Calculated properties

[r²SCAN+U] Cs2Cu3ThF12 (cesium copper thorium fluoride) (space group C2, monoclinic): average volume per atom = 16.8 Å3/atom
[DFT-r2SCAN] intermetallic BaAuIn (space group P-6m2, hexagonal): average volume per atom = 31.2 Å3/atom
[DFT-r2SCAN] BeSi2C2 (space group P3m1, trigonal): average volume per atom = 10.4 Å3/atom
[DFT-r2SCAN] zeta-Mn2N: average volume per atom = 10.0 Å3/atom
[DFT-r2SCAN] CsSiAsTe (space group P63mc, hexagonal): average volume per atom = 33.7 Å3/atom
[DFT (LDA)] Sr2AgAuO4 (space group C2/m): average volume per atom = 14.8 Å3/atom
[r²SCAN-L] pyrite-type OsSe2: average volume per atom = 18.1 Å3/atom; vs measured: volume = 17.52 Å³/atom (diffraction)
[r²SCAN+U] Na3CoIn3O8 (space group R-3m): average volume per atom = 12.5 Å3/atom
[rVV10] Mo5S2Se6Te2 (space group P3m1): average volume per atom = 21.7 Å3/atom
[r²SCAN+rVV10] Al2GeBr8 (space group C2/m, monoclinic): average volume per atom = 31.8 Å3/atom
[vdW-DF3-opt2] CaAgBi (space group P63mc), at 6 GPa: average volume per atom = 23.7 Å3/atom
[rSCAN] Ge3Si (space group Pmma, orthorhombic), -1.5% biaxial strain parallel to (010): average volume per atom = 21.7 Å3/atom
[r²SCAN+rVV10] Ba2AgAu3Sb4 (barium silver gold antimonide) (space group P-4m2, tetragonal): average volume per atom = 26.5 Å3/atom
[r²SCANh] LiTaO2 (lithium tantalum oxide) (space group P63/mmc, hexagonal): average volume per atom = 9.4 Å3/atom
[DFT-r2SCAN] Ba6ThO8 (barium thorium oxide) (space group Fm-3m, cubic): average volume per atom = 22.1 Å3/atom
[SCAN] CsCrTe2 (cesium chromium telluride) (space group R3m, rhombohedral), at 2 GPa: average volume per atom = 30.9 Å3/atom
[DFT-r2SCAN] Cd2Ta2O7 (cadmium tantalum oxide) (space group Fd-3m, cubic): average volume per atom = 12.8 Å3/atom; vs measured: volume = 12.71 Å³/atom (diffraction)
[r²SCAN+rVV10] intermetallic Fr2RaSrBi2 (space group Pmc21, orthorhombic): average volume per atom = 49.6 Å3/atom
[DFT-r2SCAN] Na2LiSb (space group Fm-3m): average volume per atom = 24.2 Å3/atom
[PET-OMATPES (a learned potential that was trained on r²SCAN), at its own relaxed structure and not DFT's] Nb5Si3 (niobium silicide) (space group I4/mcm, tetragonal): average volume per atom = 16.2 Å3/atom; vs measured: volume = 16.03 Å³/atom (diffraction)
[r²SCAN+rVV10] KHgAs (space group P63/mmc): average volume per atom = 29.0 Å3/atom; vs measured: volume = 29.24 Å³/atom (diffraction)
[DFT-r2SCAN] intermetallic Y2Pd4Zn3 (space group Cmce, orthorhombic): average volume per atom = 17.5 Å3/atom
[DFT-PBEsol] chalcopyrite InLiS2: average volume per atom = 22.4 Å3/atom; vs measured: InLiS2 (Pna21): volume = 22.43 Å³/atom (diffraction)
[DFT-r2SCAN] Ba3SrIr2O9 (barium strontium iridium oxide) (space group C2/c, monoclinic): average volume per atom = 15.4 Å3/atom